compound & space group & theory & bulk modulus [GPa] & measured \\
\hline
F7 H1 I1 Rb1 & No. 2 & DFT-r2SCAN & 17 & - \\
Ag1 Sn2 Y1 & No. 123 & DFT-r2SCAN & 70 & - \\
Au1 Ga1 Se4 Sn1 & No. 82 & MACE-MPA-0 (machine-learned potential) & 29 & - \\
Ge1 Pb3 Sn2 Te6 & No. 1 & DFT-r2SCAN & 28 & - \\
CsCl-type NiMn & - & DFT-HSE06 & 139 & - \\
chromium diboride & No. 194 & DFT-r2SCAN & 285 & CrB2 (P6/mmm): bulk modulus = 228 GPa \\
ScAuAl & P-62m & DFT-PBEsol & 117 & - \\
B3 Ni1 Sc1 & No. 63 & DFT-r2SCAN & 215 & - \\